Within DFT-r2SCAN, CuS<sub>2</sub>Y in P3m1 is found to have an electron effective mass for density of states calculations of 2.2 m_0, a 300 K effective density of conduction-band states N<sub>C</sub> of 8.2e+19 cm^-3, an energy separation between the two lowest conduction bands of 2.15 eV, a valence-band hole effective mass of 0.76 m_0, a hole DOS mass m<sub>dh</sub> of 1.3 m_0 and a 300 K effective density of valence-band states N<sub>V</sub> of 3.7e+19 cm^-3. Within r2SCAN with HSE06 band edges, a Mo<sub>V</sub> center in O<sub>9</sub>V<sub>2</sub>Zn<sub>4</sub> in P2<sub>1</sub> (site 2a at 0.04 0.7 0.56) (remark: further charges may be stable) is found to have a PL band width W(300 K) for hole capture by the 0 state of 0.62 eV. Experiment gives Bi3O7Sb (P-1) a band gap of 2.71 eV (powder, UV-vis diffuse reflectance). Within DFT-HSE06, Bi<sub>3</sub>O<sub>7</sub>Sb in P-1 is found to have a calculated bandgap energy of 3.53 eV. A sheet of Al<sub>3</sub>B<sub>5</sub>N<sub>5</sub>P<sub>3</sub> in Cm (1 layer) was studied in r2SCAN+D3(BJ)-ATM, where its energy of cleavage equals 0.32 J m-2. Au<sub>5</sub>InSc<sub>4</sub> in P4/mmm was studied in DFT-r2SCAN, where its free-carrier plasma frequency equals 4.76 eV, its Fermi-surface rms average of v<sub>F</sub> equals 5.66 ×10⁵ m/s, its ρ<sub>0λ</sub> product equals 12.8 ×10⁻¹⁶ Ω m², its lowest Drude plasma frequency equals 4.32 eV, its maximum plasma frequency equals 4.97 eV and its product of resistivity and electron mean free path along the most favourable axis equals 11.7 ×10⁻¹⁶ Ω m². Se vacancy in Mg5Se4S in Immm (site 4j at 0.5 0 0.3, in the growth that favours it most) was studied in r2SCAN with HSE06 band edges (remark: further charges may be stable), where its E<sub>form</sub> at the VBM (q = +2) equals -2.60 eV, its E<sub>form</sub> at the VBM (q = +1) equals -0.60 eV and its E<sub>form</sub> at the VBM (q = 0) equals 1.62 eV. Within DFT-r2SCAN, Ba<sub>2</sub>Br<sub>6</sub>KTl in R3 is found to have an effective mass of electrons of 1.25 m_0. Within r2SCAN+rVV10 with HSE06 band edges, P6/mmm Li3N(10-10) on R-3m KPrO2(0001), fit 2 (remark: 4f levels left out) is found to have a valence band offset of Li<sub>3</sub>N with respect to KPrO<sub>2</sub> of 0.156 eV and a conduction band offset of Li<sub>3</sub>N with respect to KPrO<sub>2</sub> of -2.86 eV. Within r2SCAN+rVV10, Ag<sub>2</sub>AsCl<sub>5</sub> in P1 is found to have a formation enthalpy of -0.73 eV/atom. Within DFT-PBEsol, BaPt2B2 in I4/mmm is found to have an average volume per atom of 17.3 Å^3/atom. Ag3FeO4 in I-42m was studied in r2SCAN+U, where its R(450 nm) equals 15 %, its R(550 nm) equals 7 %, its R(633 nm) equals 4 % and its R(650 nm) equals 5 %. BiInNi<sub>2</sub>Zr<sub>2</sub> in I-42d was studied in r2SCAN+SOC, where its SOC-induced valence-band spin splitting equals 0.00 meV, its CB spin splitting equals 14 meV and its conduction-band spin-splitting coefficient α equals 0.34 eV Å. scheelite samarium orthovanadate was studied in DFT-r2SCAN, where its electric field gradient V<sub>zz</sub> at V equals 4.44 ×10²¹ V/m², its η<sub>Q</sub>(V) equals 0.00, its modulus of the vanadium nuclear quadrupole coupling e²Qq/h equals 5.58 MHz, its highest V NQR frequency equals 1.20 MHz, its electric field gradient V<sub>zz</sub> at O equals 2.95 ×10²¹ V/m² and its η<sub>Q</sub>(O) equals 0.57. La5ZnSi3 in P-62m was studied in DFT-r2SCAN, where its electronic DOS at the Fermi energy equals 0.71 per eV per atom. Within DFT-r2SCAN, Mn<sub>3</sub>Ta<sub>2</sub>Ti in P4/mmm is found to have a C<sub>11</sub> of 429 GPa, a C<sub>12</sub> of 123 GPa, a C<sub>13</sub> of 114 GPa, a C<sub>33</sub> of 426 GPa, a C<sub>44</sub> of 70.0 GPa and a C<sub>66</sub> of 74.7 GPa. PrNdH2I4 in P-6m2 was studied in r2SCAN+rVV10, where its m<sub>e</sub>* in the ab plane equals 1.4 m_0 and its electron effective mass m<sub>e</sub>* along the c direction equals 0.57 m_0. MgV5O12 in P1 was studied in r2SCAN+U, where its 300 K effective density of valence-band states N<sub>V</sub> equals 3.5e+20 cm^-3, its energy separation to the next valence band of the same spin equals 0.25 eV and its absolute energy difference between the majority- and minority-spin VBMs equals 2.53 eV. AuCu<sub>6</sub>Ni in P4/mmm was studied in DFT-r2SCAN, where its density of states at the Fermi energy including spin-orbit interaction equals 0.27 per eV per atom. ordered YTe<sub>0.2</sub>Se<sub>0.8</sub> in C2/m was studied in r2SCAN+rVV10, where its occupied Se 4p band centre relative to E<sub>F</sub> equals -5.32 eV. C8H13NO3S in P21 was studied in r2SCAN+SOC, where its SOC-induced valence-band spin splitting equals 3 meV and its CB spin splitting equals 0.00 meV. ordered Hf<sub>2</sub>In<sub>0.5</sub>Ga<sub>0.5</sub>N in P-6m2 was studied in DFT-r2SCAN, where its bulk modulus K equals 164 GPa. Within DFT-r2SCAN, ScSn<sub>6</sub>Ta<sub>6</sub> in P6/mmm is found to have a Sc 3d partial density of states at the Fermi level per eV per Sc atom of 0.18, a Ta 5d partial density of states at the Fermi level per eV per Ta atom of 0.23, a Sn 5s partial density of states at the Fermi level per eV per Sn atom of 0.009 and a Sn 5p partial density of states at the Fermi level per eV per Sn atom of 0.060. Within r2SCAN+SOC, electrons in K2NaGaP2 in Ibam is found to have a max. power factor/τ (Seebeck magnitude ≥ 100 μV/K, T = 300 K) of 20 ×10¹⁰ W/(m K² s). GdGaO<sub>3</sub> (gadolinium orthogallate) in R-3c (on the lattice of GdAlO3) was studied in MACE-MPA-0 (machine-learned potential), where its softest optical mode frequency at q = 0 (negative if unstable) equals -58.29 cm-1. Bi<sub>2</sub>Ti<sub>4</sub>O<sub>11</sub> (bismuth tetratitanate) in C2/c was studied in r2SCAN+rVV10, where its bulk modulus K equals 129 GPa. Within DFT-r2SCAN, Ba<sub>4</sub>Ge<sub>5</sub>Zn<sub>3</sub> in P-6m2 is found to have a R(450 nm) of 42 %, a R(550 nm) of 40 %, a R(633 nm) of 43 % and a R(650 nm) of 43 %. Na3Pm2BiTe6 in C2/m was studied in DFT-HSE06 (remark: 4f levels left out), where its calculated bandgap energy equals 2.38 eV. Within r2SCAN+U, quadruple perovskite DyCu3Fe4O12 is found to have an electron effective mass for density of states calculations of 28 m_0, a 300 K effective density of conduction-band states N<sub>C</sub> of 3.7e+21 cm^-3, a gap to the next-higher conduction band in the same spin channel of 0.00 eV, a valence-band hole effective mass of 2.3 m_0, a hole DOS mass m<sub>dh</sub> of 4.6 m_0 and a 300 K effective density of valence-band states N<sub>V</sub> of 2.5e+20 cm^-3. Mg<sub>2</sub>Ni<sub>3</sub>Si in R-3m was studied in DFT-r2SCAN, where its superconducting critical temperature T<sub>c</sub> at μ* = 0.10 equals 0.00 K and its superconducting critical temperature T<sub>c</sub> at μ* = 0.16 equals 0.00 K. K<sub>3</sub>O<sub>8</sub>PuV<sub>2</sub> in P-3m1 was studied in DFT-r2SCAN, where its energy above the ground-state hull equals 14 meV/atom, its cohesive energy (E<sub>coh</sub>) equals 5.41 eV/atom, its mass density equals 4.19 g/cm3 and its ΔH<sub>f</sub> (incl. SOC) equals -2.692 eV/atom. AlBr<sub>4</sub>H<sub>4</sub>N in I4<sub>1</sub>/a was studied in r2SCAN+rVV10, where its energy above the ground-state hull equals 0.0 meV/atom, its cohesive energy (E<sub>coh</sub>) equals 3.27 eV/atom and its mass density equals 2.98 g/cm3. AgGaSr<sub>3</sub> in Cmcm was studied in r2SCAN+rVV10, where its free-carrier plasma frequency equals 3.00 eV, its Fermi-surface rms average of v<sub>F</sub> equals 3.95 ×10⁵ m/s, its ρ<sub>0λ</sub> product equals 24.5 ×10⁻¹⁶ Ω m², its lowest Drude plasma frequency equals 2.78 eV, its maximum plasma frequency equals 3.20 eV and its product of resistivity and electron mean free path along the most favourable axis equals 21.4 ×10⁻¹⁶ Ω m².